DFT results

Calculations on TaNbCo4 (P6_3mc, no. 186) with PBEsol+DMFT yield an electronic specific heat coefficient of 36.780 mJ/(mol K²).

Calculations on RhPd3 (Pm-3m, no. 221) with r2SCAN yield a convex hull distance ΔE_hull of 83 meV atom⁻¹, a cohesive energy per atom of 4.35 eV/atom, a DOS at EF of 1.34 per eV per atom, a γ_bare of 12.60 mJ/(mol K²) and a density of 11.87 g/cm³.

Calculations on CoAlGe (Pnma, no. 62) with r2SCAN yield a convex hull distance ΔE_hull of 133 meV atom⁻¹, a cohesive energy per atom of 4.29 eV/atom, a DOS at EF of 0.52 per eV per atom, a γ_bare of 3.66 mJ/(mol K²) and a density of 6.18 g/cm³.

Calculations on RuAl2 (Pnma, no. 62) with PET-OMAD-S (machine-learned potential) yield a lowest q = 0 optical phonon frequency ν_opt (minus sign if imaginary) of 97.13 cm-1, a directionally averaged linear coefficient of thermal expansion (CTE) at 300 K of 9.062 ppm/°C, a Grüneisen parameter at 300 K of 1.700, a heat capacity Cp at 300 K of 66.03 J/(mol K) and a S at 298.15 K of 69.24 J/(mol K). In the lab, RuAl2 (orthorhombic TiSi2 type, Fddd) shows a heat capacity of 62.01 J/(mol K) (ceramic, 300 K, laser flash).

Calculations on Ni2Be (Pnma, no. 62) with r2SCAN, harmonic, at constant volume yield a constant-volume heat capacity at 298 K (r2SCAN, harmonic approximation) of 62.4 J/(mol K).

With r2SCAN, we obtain for Ag2Ga a volume change relative to the constituent elements of -6.49 %, a formation energy (E_form) of -3.12 kJ/mol, an energy above competing phases of -3.0 kJ/mol, an elastic modulus (E) of 75.9 GPa, a volume modulus of elasticity of 97 GPa and a G of 28 GPa.

Calculations on RhPt6Cu5 (Immm, no. 71) with r2SCAN yield a convex hull distance ΔE_hull of 36 meV atom⁻¹, a cohesive energy per atom of 5.04 eV/atom, a DOS at EF of 0.89 per eV per atom, a γ_bare of 25.2 mJ/(mol K²), a density of 16.09 g/cm³ and a SOC-corrected formation energy of -0.116 eV/atom.

Calculations on Cd4Ge2O7(O3) (Imm2, no. 44) with r2SCAN, harmonic, at constant volume yield a constant-volume heat capacity at 298 K (r2SCAN, harmonic approximation) of 307 J/(mol K).

With r2SCAN, we obtain for Ag3Au6Ge (P2_1/m, no. 11) a convex hull distance ΔE_hull of 58 meV atom⁻¹, a cohesive energy per atom of 3.30 eV/atom, a DOS at EF of 0.30 per eV per atom, a γ_bare of 7.0 mJ/(mol K²), a density of 14.97 g/cm³ and a SOC-corrected formation energy of 0.002 eV/atom.

With r2SCAN, we obtain for CuPdSe (C2/m, no. 12) a convex hull distance ΔE_hull of 108 meV atom⁻¹, a cohesive energy per atom of 3.67 eV/atom, a DOS at EF of 0.53 per eV per atom, a γ_bare of 3.75 mJ/(mol K²) and a density of 8.45 g/cm³.

Calculations on Co4IrGa5 (P4/mmm, no. 123) with r2SCAN yield a convex hull distance ΔE_hull of 26 meV atom⁻¹, a cohesive energy per atom of 4.26 eV/atom, a DOS at EF of 0.28 per eV per atom, a γ_bare of 6.5 mJ/(mol K²), a density of 10.64 g/cm³ and a SOC-corrected formation energy of -0.232 eV/atom.

Calculations on CdZnSeS (P3m1) with r2SCAN yield a phonon contribution to the entropy (T = 50 K) of 23.6 J/(mol K), a phonon contribution to the entropy (T = 100 K) of 57.6 J/(mol K), a phonon contribution to the entropy (T = 200 K) of 111.6 J/(mol K), a phonon contribution to the entropy (T = 298 K) of 148.0 J/(mol K), a phonon contribution to the entropy (T = 600 K) of 215.6 J/(mol K) and a phonon contribution to the entropy (T = 1000 K) of 266.0 J/(mol K).

With r2SCAN, we obtain for La3YV4O16 (C222) a CV,m at 50 K of 79 J/(mol K), a CV,m at 100 K of 216 J/(mol K), a CV,m at 200 K of 370 J/(mol K), a CV,m at 298 K of 449 J/(mol K), a CV,m at 600 K of 547 J/(mol K) and a CV,m at 1000 K of 578 J/(mol K).

With r2SCAN+rVV10, we obtain for Cs4Ce3ThTe8 (R-3m, no. 166) a convex hull distance ΔE_hull of 6 meV atom⁻¹, a cohesive energy per atom of 4.27 eV/atom, a DOS at EF of 0.81 per eV per atom, a γ_bare of 30.7 mJ/(mol K²) and a density of 5.48 g/cm³.

With r2SCAN, we obtain for BaRh6As4 (P-6m2, no. 187) a convex hull distance ΔE_hull of 98 meV atom⁻¹, a cohesive energy per atom of 4.81 eV/atom, a DOS at EF of 0.49 per eV per atom, a γ_bare of 12.6 mJ/(mol K²) and a density of 9.80 g/cm³.

Calculations on YRuGe (Pnma, no. 62) with r2SCAN yield a convex hull distance ΔE_hull of 47 meV atom⁻¹, a cohesive energy per atom of 5.53 eV/atom, a DOS at EF of 0.77 per eV per atom, a γ_bare of 5.46 mJ/(mol K²) and a density of 7.80 g/cm³.

Calculations on BaCa2As2 (P-3m1, no. 164) with r2SCAN+rVV10 yield a phonon contribution to the entropy (T = 50 K) of 25.5 J/(mol K), a phonon contribution to the entropy (T = 100 K) of 74.0 J/(mol K), a phonon contribution to the entropy (T = 200 K) of 146.0 J/(mol K), a phonon contribution to the entropy (T = 298 K) of 192.5 J/(mol K), a phonon contribution to the entropy (T = 600 K) of 278.0 J/(mol K) and a phonon contribution to the entropy (T = 1000 K) of 341.0 J/(mol K).

Calculations on ZrTiCuZn (Pma2, no. 28) with r2SCAN yield a convex hull distance ΔE_hull of 55 meV atom⁻¹, a cohesive energy per atom of 4.11 eV/atom, a DOS at EF of 0.62 per eV per atom, a γ_bare of 5.88 mJ/(mol K²) and a density of 6.81 g/cm³.

Calculations on cubic Laves phase NbCo2 (double counting: fixed, bands: r2scan, kelvin: 600) with r2SCAN+DMFT at 600 K with a fixed double counting, paramagnetic yield a calculated paramagnetic-phase band gap from dynamical mean-field theory of 0.0 eV, a mass enhancement m*/m from DFT+DMFT of 1.30, a DMFT Sommerfeld coefficient per mole of formula units of 12.6 mJ/(mol K²), a largest long-lived local moment along one axis in paramagnetic DMFT of 0.20 Bohr magnetons and a max. local √⟨m_z²⟩ (DMFT) of 1.74 Bohr magnetons. In experiments on NbCo2 (MgCu2 type, Fd-3m), the band gap is 0 eV (a metal, no gap) and the Sommerfeld coefficient is 18.9 mJ/(mol K²).

With PBEsol+DMFT, we obtain for the (0001) CrCo3 surface (P6_3/mmc, no. 194) (thickness t = 7.8 Å) an electronic specific heat coefficient of 32.016 mJ/(mol K²).

Calculations on SrIrGeSi2 (I4mm, no. 107) with r2SCAN yield a convex hull distance ΔE_hull of 32 meV atom⁻¹, a cohesive energy per atom of 5.06 eV/atom, a DOS at EF of 0.35 per eV per atom, a γ_bare of 4.15 mJ/(mol K²), a density of 7.20 g/cm³ and a SOC-corrected formation energy of -0.628 eV/atom.

Calculations on VNi3Se4 (P-42m, no. 111) (biaxially strained by +1% in the (001) plane) with PBEsol+DMFT yield an electronic specific heat coefficient of 43.144 mJ/(mol K²).

With r2SCAN, we obtain for CaYAl (P6_3/mmc, no. 194) a convex hull distance ΔE_hull of 36 meV atom⁻¹, a cohesive energy per atom of 3.55 eV/atom, a DOS at EF of 0.21 per eV per atom, a γ_bare of 1.47 mJ/(mol K²) and a density of 3.14 g/cm³.

Calculations on Co2NiAl3 (P4/mmm, no. 123) with PBEsol+DMFT yield an electronic specific heat coefficient of 11.016 mJ/(mol K²).